Computed values

[r2SCAN+rVV10] monoclinic La4SiTe3 [P2/c]: nearest-neighbour La–Si distance = 3.01 angstrom, nearest-neighbour La–Te distance = 3.20 angstrom
[r2SCAN+rVV10 shifted to the HSE06 gap] Cs2CuScCl6 [Fm-3m]: direct optical absorption onset E_onset at 10 μm⁻¹ = 4.38 eV, direct contribution to the absorption coefficient at 589 nm = 0.00 per μm, photovoltaic efficiency limit of a 0.5 μm film from direct optical transitions = 0.2 %
[HSEsol+SOC] triclinic CsHIF7 [P-1]: computed band gap E_g = 6.0 eV
[LDA] trigonal Fe-Ni compound FeNi2 [P-3m1] (remark: doubtful: it includes the strain energy of another functional's geometry): formation enthalpy = 0.0 eV per atom
[r2SCAN] monoclinic hafnium copper silicide HfCu3Si2 [C2/m]: hafnium 5d occupation number per atom = 3.3, centroid of the occupied Hf 5d PDOS (E_F = 0) = -2.90 eV, copper 3d occupation number per atom = 9.7, centroid of the occupied Cu 3d PDOS (E_F = 0) = -3.94 eV, silicon 3p occupation number per atom = 3.3, centroid of the occupied Si 3p PDOS (E_F = 0) = -4.22 eV
[HSE06] hexagonal Ti3W3Ge2Si [P-62m]: softest optical mode frequency at q = 0 (negative if unstable) = 116.4 cm-1
[r2SCAN+U] SrMnTaO5 [C2/c]: energy above the convex hull = 100 meV/atom, density = 6.22 g/cm^3, SOC-corrected formation energy = -2.885 eV per atom
[r2SCAN] rhombohedral copper selenide Cu3Se2 [R32], under an applied pressure of 4 GPa: mean atomic volume = 16 Å^3/atom; vs experiment: Cu3Se2 (P-421m) at ambient pressure: volume = 17.56 Å³/atom (diffraction)
[r2SCAN] monoclinic Mg2BN2Br [C2/c], temp. 300 K: cutoff frequency for 50% of the phonon heat transport in 100 nm grains = 114 cm-1, cutoff frequency for 90% of the phonon heat transport in 100 nm grains = 356 cm-1
[r2SCAN+rVV10 shifted to the HSE06 gap] trigonal KCdAsBr6 [P312]: direct optical absorption onset E_onset at 1 μm⁻¹ = 3.81 eV, computed blueshift of the absorption onset from the bandgap = 0.01 eV, direct optical absorption onset E_onset at 10 μm⁻¹ = 3.90 eV, direct contribution to the absorption coefficient at 589 nm = 0.00 per μm, photovoltaic efficiency limit of a 0.5 μm film from direct optical transitions = 0.2 %
[r2SCAN+rVV10] AsI3 [R-3]: computed smallest valence-to-conduction band separation at the same k-point = 2.38 eV
[MS0] orthorhombic Ba-Au-Ga compound Ba2Au3Ga [Pmm2]: formation enthalpy = -0.8 eV per atom